Experiment gives unstrained LaAuGe (P63mc) a volume of 23.45 Å³/atom (diffraction).
Q: What does DFT-PBEsol give for LaAuGe (P63mc) (-0.8% strain applied along the [0001] axis)?
A: The volume is 22.9 Å³/atom.

Experiment gives CaGaSiH (P3m1) a volume of 17.26 Å³/atom (diffraction).
Q: What does DFT-PBE give for CaGaSiH (P3m1)?
A: The volume is 17.5 Å³/atom.

Task: estimate the DFT (r2SCAN) result for ZrTl (P4/mmm).
Answer: volume 22.5 Å³/atom

Q: What does DFT-PBEsol give for KCo2Hg9 (P6/mmm) (remark: doubtful: it relaxed to a cell whose proportions differ from the given one's by over 8%)?
A: The volume is 20.4 Å³/atom.

Task: estimate the DFT (r2SCAN) result for Rh3P (Pnma).
Answer: volume 13.5 Å³/atom

Task: estimate the DFT (r2SCAN) result for LaMgSnH (P-6m2).
Answer: volume 21.3 Å³/atom

In the lab, Ti3O (P-31c) shows a volume of 13.72 Å³/atom (diffraction).
Task: estimate the DFT-PBEsol result for Ti3O (P63/mcm).
Answer: volume 13.5 Å³/atom

Task: estimate the DFT-PBE result for Dy2Ir5B2 (R-3m).
Answer: volume 15.2 Å³/atom